Ta2Ru2RhCo3 (C2/m) was studied in DFT-LDA, where its average volume per atom equals 12.8 Å³/atom.

Within r2SCAN meta-GGA, Sr2GaOsO6 (Fm-3m) is found to have an average volume per atom of 12.0 Å³/atom.

Within r2SCAN meta-GGA, ZnGeAsP (Cc) is found to have an average volume per atom of 21.2 Å³/atom.

Within TM, GaAl4P5 (I-4) is found to have an average volume per atom of 20.2 Å³/atom.

Sc5Ag4In (P4/mmm) (+1.5% equibiaxial strain in (001)) was studied in r2SCAN meta-GGA, where its average volume per atom equals 20.7 Å³/atom.

Mg3STe2 (Imm2) was studied in r2SCAN meta-GGA, where its average volume per atom equals 29.5 Å³/atom.

Within revTPSS, Sr3AuSi3 (C2/m) is found to have an average volume per atom of 26.2 Å³/atom.

Nd2Cu(SO4)2(TeO3)2 (P-1) was studied in r²SCAN+U, where its average volume per atom equals 14.2 Å³/atom. Experimentally, it has a volume of 14.09 Å³/atom (298 K, diffraction).

Within r2SCAN meta-GGA, ScZrAu2Ga2 (P-6m2) is found to have an average volume per atom of 18.4 Å³/atom.

HfWN2 (P-6m2) was studied in PET-MAD-S 1.6 (machine-learned potential), where its average volume per atom equals 12.5 Å³/atom.

Within DFT-LDA, InAlB2N4 (I-42m) is found to have an average volume per atom of 8.7 Å³/atom.

Within r2SCAN meta-GGA, Ir6Ge (P6_3/mmc) is found to have an average volume per atom of 14.3 Å³/atom.

Within HSE06 hybrid DFT, Mg5ZnS2Te4 (P3m1) is found to have an average volume per atom of 29.1 Å³/atom.

Within DFT (PBEsol), Ru3PtPdNi7 (Pmmm) is found to have an average volume per atom of 11.9 Å³/atom.

Within r²SCAN+rVV10, Pb2Sb2O7 (Imma) is found to have an average volume per atom of 13.9 Å³/atom. Measurements on Pb2Sb2O7 (Fd-3m) find a volume of 12.78 Å³/atom (diffraction).

RhPtSb (Pnma) was studied in r2SCAN meta-GGA, where its average volume per atom equals 17.1 Å³/atom.